Calculated properties

formula, space group, case, method, remark, result, lab value
Au2AgTlF8, "I-4, No. 82", -, r²SCAN, -, nearest neighbours (Au–F) 1.93 Å; nearest neighbours (Ag–F) 2.42 Å; nearest neighbours (Tl–F) 2.84 Å, -
Zn7Ni5Y, "Imm2, No. 44", -, r²SCAN, -, mean Bader charge (Y) 1.71 e; mean Bader charge (Ni) -0.40 e; mean Bader charge (Zn) 0.04 e, -
CsRbBr2, P-3m1, 2 + 2 superlattice, r²SCAN, -, density 3.498 g/cm³; mean distance to the nearest neighbour 3.545 Å; lattice constant a 4.875 Å; lattice constant c 17.44 Å; mean distance from Cs to its 6 nearest neighbours 3.620 Å; mean distance from Rb to its 6 nearest neighbours 3.502 Å, -
Ga5IrU, "P4/mmm, No. 123", -, r²SCAN, -, volume 18.1 Å³/atom, volume 17.96 Å³/atom (diffraction)
"junction between Si1−xGex (x = 0.8125) and Si1−xSnx (x = 0.0625), pseudomorphic on Si0.75Ge0.25(001)", -, -, HSE06+SOC, -, electron barrier from the first layer into the second -0.322 eV; hole barrier from the first layer into the second 0.598 eV; computed first layer's gap 0.692 eV; computed second layer's gap 0.967 eV, -
Rb3LuNb2O8, P-3m1, -, r²SCAN, -, strain at the best match to 4H-SiC(0001) that keeps its symmetry 0.3 %; smallest cell that fits 4H-SiC(0001) within 2% 33 Å²; strain at the best simple match to 4H-SiC(0001) that keeps its symmetry 0.3 %; strain at the best simple match to 4H-SiC(0001) 0.3 %, -
SnRbBr2Cl, "Pnma, No. 62", H interstitial, "the study of a defect (r2SCAN, against HSE06's band edges)", -, "defect's formation energy in mid-gap, under the growth that favours it 0.92 eV", -
CuLi3, "Pmm2, No. 25", -, r2SCAN+D4, -, formation energy 0.09 eV/atom, -
CsBrI2, "R-3m, No. 166", -, evGW0@r2SCAN, -, computed smallest direct gap 4.035 eV, -
Al3CuY2, "Cm, No. 8", -, r²SCAN, -, "electrons per atom (filled shells, Y 4d) 2.2; band centre from the Fermi level (filled shells, Y 4d) -2.00 eV; electrons per atom (filled shells, Cu 3d) 9.7; band centre from the Fermi level (filled shells, Cu 3d) -3.24 eV; electrons per atom (filled shells, Al 3p) 2.4; band centre from the Fermi level (filled shells, Al 3p) -2.50 eV", -
PdSrSi2, "Cmcm, No. 63", -, r²SCAN, "metallic, and in good metals electrons carry most of the heat", bulk over shear modulus 2.11; longitudinal sound speed 5.19 km/s; transverse sound speed 2.79 km/s; mean sound speed 3.12 km/s; Debye temperature 342 K; minimum lattice thermal conductivity 0.81 W/(m K), -
Ag2Br13, "P-1, No. 2", -, r2SCAN+rVV10, -, volume 29.3 Å³/atom, -
RhAs–AlN (000-1) interface, -, -, r2SCAN with HSE06 band edges, this method failed its lab check, electron barrier 3.37 eV; hole barrier 2.23 eV, -
Ba4AgSb3O12, Im-3m, electrons, r2SCAN+SOC, "The undoped crystal's own electrons and holes change the coefficient by 10 μV/K or more up to 10¹⁸ per cm³ at 600 K and up to 10¹⁹ at 900 K, and the second set's often at heavier doping and lower temperature too. Those values hang on the gap, and on giving electrons and holes the same relaxation time. r2SCAN usually makes a gap too narrow. HSE06 gives these bands a gap of 1.23 eV", highest power factor over relaxation time (300 K) 2.1 ×10¹⁰ W/(m K² s); highest power factor over relaxation time (600 K) 5.9 ×10¹⁰ W/(m K² s); highest power factor over relaxation time (900 K) 10 ×10¹⁰ W/(m K² s), -
GaY2Se, "Cmcm, No. 63", -, r²SCAN, -, resistivity times mean free path along worst axis 41.6 ×10⁻¹⁶ Ω m², -
zinc-blende InP, F-43m, C on P's site next to O on P's site, HSE06, -, net spin moment (charge 0) 0 μB, -
orthorhombic GeSe (100)/cubic Li3Sb (110) heterointerface, -, -, r2SCAN+rVV10 with HSE06 band edges, -, valence offset (film less substrate) -0.59 eV; conduction offset (film less substrate) -0.28 eV, -
P63/mmc Ti(0001) on I41/amd BaCu2O2(100), -, -, r2SCAN+rVV10, this method failed a lab check: work of separation, work of separation 2.89 J/m², -
AlTlTe2, "I4/mcm, No. 140", -, r2SCAN+rVV10 shifted to the HSE06 gap, -, computed onset above band gap 0.53 eV; onset of direct absorption at 10 per μm 2.37 eV; direct absorption at 589 nm 3.8 per μm; efficiency of an ideal solar cell 0.5 μm thick by direct absorption 18.5 %, -
NaAg4Cl5, I4/mmm, -, rev-vdW-DF2, -, hole mass (harmonic mean over directions) 0.828 m_e, -
CuSmP2, "I4/mmm, No. 139", -, HSE06, -, "undoped conductivity over relaxation time (a, 300 K) 880 ×10¹⁸ per Ω m s; undoped conductivity over relaxation time (a, 600 K) 870 ×10¹⁸ per Ω m s; undoped conductivity over relaxation time (a, 900 K) 840 ×10¹⁸ per Ω m s; undoped conductivity over relaxation time (c, 300 K) 33 ×10¹⁸ per Ω m s; undoped conductivity over relaxation time (c, 600 K) 33 ×10¹⁸ per Ω m s; undoped conductivity over relaxation time (c, 900 K) 33 ×10¹⁸ per Ω m s", -
Pt3Ru3V2, "Pmmm, No. 47", -, r²SCAN, -, absorption of a small sphere in water (400 to 700 nm) 6.3 μm²/μm³; absorption of a small sphere in water (700 to 1350 nm) 2.2 μm²/μm³, -
zinc-blende GaP, "F-43m, No. 216", vacancy–S complex (V(Ga)–S(P)), r²SCAN, -, "lowest energy found relative to the nearest pair (charge -2, 4.52 Å apart) 0.82 eV", -
Pd8SbP2, "C2/m, No. 12", -, r²SCAN, -, unscreened plasma energy of free electrons 4.11 eV; least unscreened plasma energy over polarisations 3.72 eV; lowest plasmon 16.16 eV; plasmonic quality −ε1/ε2 at 633 nm 0.36; sunlight absorbed by an opaque piece 41 %; daylight through a 10 nm film 31 %, -